Researchers measured NiSb2O4 (P42/mbc, Z = 4, diffraction) and found that its volume of the conventional unit cell is 414.1 Å³, or 14.79 Å³ per atom.
Researchers measured Gd2Ti2O7 (pyrochlore, Fd-3m, 88 atoms per cell) and found that its volume of the conventional unit cell is 1057 Å³, or 12.01 Å³ per atom.
Researchers measured ZrRe2 (P63/mmc, 12 atoms per cell, polycrystal, powder XRD) and found that its volume of the conventional unit cell is 207.7 Å³, or 17.31 Å³ per atom.
Researchers measured Cu2HgGeTe4 (tetragonal, I-42m, 16 atoms per cell) and found that its volume of the conventional unit cell is 445.9 Å³, or 27.87 Å³ per atom.
Researchers measured CsPd2F5 (Imma, Z = 4, diffraction) and found that its volume of the conventional unit cell is 544.8 Å³, or 17.03 Å³ per atom.